Q: What does PW91 give for Ta2PSbS2 (Cm)?
A: The density of states within about 0.2 eV of the Fermi level is 0.336 states/eV per atom.

Task: estimate the GGA-PBEsol result for Rb2AgIrF6 (Fm-3m).
Answer: density 5.88 g/cm³

Q: What does PBEsol with the coupling to phonons give for BaAgH3 (Pm-3m)?
A: The Sommerfeld coefficient γ is 0.90 mJ/(mol K²).

Q: What does MACE-MPA-0 (machine-learned potential) give for SiGe (P-3m1) (uniaxial strain ∥ [0001]: +1.2%)?
A: The volume is 22.1 Å³ per atom.

Q: What does r²SCAN give for LiZrRhPb (F-43m)?
A: The volume is 18.5 Å³ per atom.

Q: What does r²SCAN+rVV10 give for HgIn2NbF6 (R-3)?
A: The magnetic moment is 0.00 μB per atom.

Task: estimate the MACE-MPA-0 (machine-learned potential) result for beta-PdCu (uniaxial strain ∥ [110]: +1%).
Answer: lowest optical phonon at the zone centre (negative if imaginary) 192.8 cm⁻¹

Q: What does GGA-PBEsol give for hcp Zn (P63/mmc)?
A: The resistivity from phonons at 300 K (along c) is 8.756 μΩ cm, the electron-phonon coupling constant λ is 0.552 and the electrons' mean free path at 300 K is 13.29 nm.
As measured, Zn (P63/mmc) has a resistivity of 6 μΩ cm (along c, heading says room temperature, text says near 0 C) and an electron–phonon coupling constant of 0.37.

Task: estimate the r²SCAN+rVV10 result for Sn2TeBr2 (P-3m1).
Answer: volume 33.1 Å³ per atom

Task: estimate the VASP (PBE) result for C in +0.5% strained Si(001) in the presence of Bi (Δμ = −0.35 eV).
Answer: surface energy 0.835 J/m², mean surface stress -0.914 N/m, distance to a phase boundary 0.28 eV and segregation energy 0.0405 eV

Task: estimate the GGA-PBEsol result for Ce2Si7 (Cmmm).
Answer: share of the time for which Ce's 4f shell is empty, in the Kondo model 27 %, log10 of the Kondo temperature in K 3.7 and mean strength of the 4f shell's mixing over the 3 eV below the Fermi level 179 meV

Q: What does r²SCAN+rVV10 give for Rb2CdIn4As (Pmmn)?
A: The magnetic moment is 0.00 μB per atom.

Task: estimate the r²SCAN result for a 2D slab of InGaS2 (remark: doubtful).
Answer: ionization energy 6.77 eV

Q: What does r²SCAN+rVV10 give for Sr2ZnO2I2 (C2/m)?
A: The formation energy is -2.22 eV per atom.

Q: What does HSE give for antifluorite dipotassium hexachloropalladate?
A: The calculated least direct gap is 2.27 eV.

Q: What does r²SCAN give for GdF3 (gadolinium(III) fluoride) (P6_3/m) (remark: the magnetic order is undecided)?
A: The magnetic moment is 1.75 μB per atom.
In the lab, GdF3 (Pnma) shows a saturation moment per atom of 1.75 μB (powder, 2 K, VSM magnetometry).

Task: estimate the PET-OMAD, quasi-harmonic to first order (on a structure that the potential relaxed and DFT didn't) result for cubic dimagnesium silicide.
Answer: mean linear thermal expansion at 300 K by a learned potential 15.8 10⁻⁶/K, mean linear thermal expansion from 300 to 1000 K by a learned potential 17.0 10⁻⁶/K, mean Grüneisen parameter at 300 K by a learned potential 1.42, thermal expansion along a at 300 K by a learned potential 15.8 10⁻⁶/K, thermal expansion along b at 300 K by a learned potential 15.8 10⁻⁶/K and thermal expansion along c at 300 K by a learned potential 15.8 10⁻⁶/K
Experimentally, it has a linear thermal expansion coefficient of 14.8 10⁻⁶/K (CaF2 type) and a Grüneisen parameter of 1.32 (high-temperature value, thermal expansion).

Q: What does r²SCAN+rVV10 give for SrCu (R-3m)?
A: The barrier to sliding is 1.38 meV/Å² and the barrier to sliding, at the harder gap if there are two is 1.38 meV/Å².

Q: What does GGA-PBEsol give for Lu3TiH8 (Pm-3m)?
A: The density of states within about 0.4 eV of the Fermi level is 0.222 states/eV per atom, the shear modulus (Hill average) is 68.28 GPa, the Young's modulus (Hill average) is 169.1 GPa, the highest zone-centre vibration of the computed cell is 1256 cm⁻¹, the Poisson's ratio (Hill average) is 0.239 and the longitudinal speed of sound in a polycrystal is 4.796 km/s.

Task: estimate the r²SCAN result for a (101)-oriented surface of La3CuGe2 (Pnma).
Answer: surface energy 0.79 J/m²

Task: estimate the PBEsol+DMFT at 600 K with a fixed double counting result for ScTiCo2 (Fm-3m) (double counting: fixed, kelvin: 600).
Answer: magnetic ions' share of the states at the poorer edge of the gap by DMFT, taken as 0 if there is no gap or a wide band sets it 0.0 %

Q: What does learned potential, on a structure that it relaxed and DFT didn't give for the (121) surface of Zr3Cu4Si4 (Immm)?
A: The adsorption energy of H by a learned potential, which relaxed the structure is -0.48 eV.

Task: estimate the r²SCAN result for LiAlO2 (lithium aluminium oxide) (C2/m).
Answer: shear modulus 141.7 GPa and Young's modulus 334 GPa

Task: estimate the GGA-PBEsol result for Cu3Au-type Cu3Pt.
Answer: formation energy -0.13 eV per atom
When it is measured, the formation enthalpy is -43.2 kJ/mol.

Q: What does vdW-DF2 give for Si2GeO6 (C2)?
A: The electron effective mass is 0.57 electron masses.

Q: What does r²SCAN give for Ti5CoGa4 (P4/mmm)?
A: The largest atomic moment is 1.18 μB, the magnetisation is 0.07 T, the size of the spin polarisation at Fermi level is 3 % and the lead of parallel spins over the best other order is 0.0 meV per magnetic atom.

Task: estimate the LDA result for Ti2YN (P63/mmc).
Answer: density of states within about 0.2 eV of the Fermi level 1.069 states/eV per atom

Task: estimate the r²SCAN+U result for Sr2CoO3 (C2/m).
Answer: largest atomic moment 2.45 μB, magnetisation 0.00 T and lead of parallel spins over the best other order -77 meV per magnetic atom

Task: estimate the r²SCAN result for TlAg5Se3 (P4/nbm).
Answer: density 8.19 g/cm³, energy above competing phases 5 meV/atom and cohesive energy 2.86 eV/atom

Task: estimate the r²SCAN+rVV10 result for Sc3CuC (Pm-3m).
Answer: calculated band gap 0.00 eV

Task: estimate the HSE result for Cs2CaH2F2 (I4/mmm).
Answer: calculated band gap 5.26 eV

Task: estimate the GGA-PBE result for K3MoCl6 (tripotassium hexachloromolybdate) (P2_1/c).
Answer: magnetic moment 0.00 μB per atom